Calculated properties

## Zr₈Pd₃Ag in P4/mmm, #123
r²SCAN results
electric field gradient Vzz at Ag: -6.56 ×10²¹ V/m²
asymmetry parameter η of the Ag EFG tensor: 0.00

## Sc₆MnSb₂ in P6̄2m, #189, (0001) face, terminated by Sc₃Mn over Sc₃Sb₂ and, on the other side, terminated by Sc₃Sb₂ over Sc₃Mn
r²SCAN results
mean surface energy γ: 1.28 J/m²
tensile surface stress averaged over both faces and all in-plane directions: 1.2 N/m

## Zn4SSeTe2 in I-42m
PET-MAD-S 1.6 (machine-learned potential) results
lowest optical phonon frequency at Γ (imaginary shown as negative): 71.37 cm^-1

## TiTa₃WB₅O₂₀ in Imm2, #44
HSE06 results
ΔEf: -2.67 eV atom⁻¹

## Cu2Ga2Te3S in C2, F on S's site, in the growth that favours it most
r2SCAN+rVV10 with HSE06 band edges results
formation energy at the VBM for charge state +1: 1.29 eV
formation energy at the VBM for charge state 0: 2.50 eV
formation energy at the VBM for charge state -1: 2.62 eV

## NbAu₂ in Cmcm, #63, (0 0 1) face, 7.2 Å film
HSE06 results
E_vac − EF: 4.90 eV

## Sn3BiAs4 in Cmmm
r2SCAN+rVV10 results
mean energy of the filled bismuth 6p states measured from the Fermi level: -3.82 eV
number of 4s electrons per arsenic atom in filled states: 1.7
mean energy of the filled arsenic 4s states measured from the Fermi level: -10.77 eV
number of 4p electrons per arsenic atom in filled states: 3.6
mean energy of the filled arsenic 4p states measured from the Fermi level: -3.17 eV

## NbPd₂Pt₅ in I4/mmm, #139
r²SCAN results
interband ε2 at 0.5 eV: 98
interband ε2 at 0.75 eV: 90
interband ε2 at 1 eV: 71
interband ε2 at 1.25 eV: 63
interband ε2 at 1.5 eV: 49
interband ε2 at 2 eV: 31

## Nb4CoSi in P4/mcc
r²SCAN results
crystal density: 7.97 g/cm3
energy relative to competing phases: 25 meV per atom
atomisation energy per atom: 6.18 eV atom⁻¹
N(EF): 0.88 per eV per atom

## BaAgCuSiSe₄ in I4̄, #82, (1 0 0) face
r²SCAN results
surface ionization energy: 4.77 eV

## BaMg5Cu2 in Immm
r²SCAN results
optical dielectric constant (real part, 633 nm): -14
imaginary part of the dielectric function at 633 nm: 12

## CrNiPt14 in P4/mmm
r²SCAN results
Cr-projected spin moment magnitude from a calculation with spin-orbit coupling: 2.98 μ_B
Ni-projected spin moment magnitude from a calculation with spin-orbit coupling: 1.07 μ_B

## ZrPd₈In₂ in C2/m, #12
r²SCAN results
interband ε2 at 0.5 eV: 92
interband ε2 at 0.75 eV: 60
interband ε2 at 1 eV: 36
interband ε2 at 1.25 eV: 28
interband ε2 at 1.5 eV: 23
interband ε2 at 2 eV: 21

## Pd2PtAl in P4/mmm
PET-OMat-S (machine-learned potential) results
lowest optical phonon frequency at Γ (imaginary shown as negative): 98.99 cm^-1

## RbTmP₄O₁₂ in P2₁/c, #14, O vacancy, site 4e at 0.16 0.71 0.1
r2SCAN with HSE06 band edges results
remark: 4f levels left out
double donor level (+1/+2) above Ev: 1.72 eV
double donor level (+1/+2) below Ec: 5.86 eV
donor level (0/+1) above Ev: 2.06 eV
donor level (0/+1) below Ec: 5.51 eV
acceptor level (-1/0) above Ev: 6.35 eV
acceptor level (-1/0) below Ec: 1.23 eV

## amorphous Sb23As17P9Se51
r2SCAN+rVV10 results
remark: a learned potential made the glass; this method failed its lab check; its conductivities tend to be low
kAF (T = 100 K): 0.145 W/mK
kAF (T = 150 K): 0.154 W/mK
kAF (T = 200 K): 0.157 W/mK
kAF (T = 250 K): 0.159 W/mK
kAF (T = 400 K): 0.161 W/mK
kAF (T = 500 K): 0.161 W/mK

## Nd₂US₅ in Pnma, #62, (0 0 1) face, terminated by S over 3 S
r²SCAN results
remark: 4f moments left out
on-site magnetic moment μ of the outermost U atoms: 1.81 μ_B

## Zn3Ga in Pm-3m
r²SCAN results
shortest Zn–Ga bond length: 2.77 Å
Zn–Zn nearest-neighbor distance: 2.77 Å

## Zr₄O in Pm3̄m, #221
r²SCAN results
lowest optical phonon frequency at Γ (imaginary shown as negative): 156.8 cm^-1

## YNi on β-Ga2O3(100)
r2SCAN with HSE06 band edges results
remark: this method failed its lab check
n-SBH: 0.12 eV
p-SBH: 4.06 eV

## Ti(0001) on top of B₆P(011̄2), lattice match 2
r2SCAN+rVV10 results
smallest cross-interface atomic separation: 2.27 Å
interfacial dipole energy: -0.0131 eV

## zincospiroffite (Zn₂Te₃O₈)
HSE06 results
computed minimum direct band gap: 4.83 eV
computed fundamental gap including spin–orbit effects: 4.80 eV
crystal density: 5.41 g/cm3
energy relative to competing phases: -12 meV per atom
experiment: band gap = 3.75 eV (single crystal, optical absorption)

## La₂YP₂ in P4/mbm, #127
r2SCAN+rVV10 results
N(EF): 0.81 per eV per atom

## LaMg₆Si₂ in P4/mmm, #123
r²SCAN results
bulk modulus B0: 54 GPa

## BaLaF₅ in P4/mmm, #123
r²SCAN results
energy spacing of the two uppermost valence bands: 0.02 eV

## MgTi2Pt2 in P4/mbm
r²SCAN results
average QTAIM atomic volume of Mg: 7.4 Å^3
average QTAIM atomic volume of Ti: 10.4 Å^3
average QTAIM atomic volume of Pt: 27.8 Å^3

## Y₃Pd₅Cu₂ in P4/mbm, #127
r²SCAN results
L* (CIELAB colour): 79
CIELAB a*: -1
colour coordinate b*: 8
C*: 8

## Y2AlCrO6 in P21/c
r2SCAN+U results
conduction-band effective mass: 5.90 m₀

## Li₃VO₄·8H₂O in P1, #1, holes
HSE06 + spin-orbit coupling results
remark: The holes are so heavy that they may hop rather than move in bands, which the calculation assumes
thermopower at 600 K for a doping level of 1e+18 cm⁻³: 828 μV K⁻¹
thermopower at 600 K for a doping level of 1e+19 cm⁻³: 630 μV K⁻¹
thermopower at 600 K for a doping level of 1e+20 cm⁻³: 431 μV K⁻¹
thermopower at 600 K for a doping level of 1e+21 cm⁻³: 233 μV K⁻¹

## Na₂PbBr₄ in Cmmm, #65
TASK results
remark: doubtful
hole effective mass (harmonic mean over directions): 1.548 m₀

## SrGeO2 in P4/n
r²SCAN results
crystal density: 3.41 g/cm3
energy relative to competing phases: 423 meV per atom
atomisation energy per atom: 4.82 eV atom⁻¹

## Pb₅Ir₃O₁₄ in R3̄m, #166, (101̄4) face
r²SCAN results
surface energy per unit area: 0.97 J/m²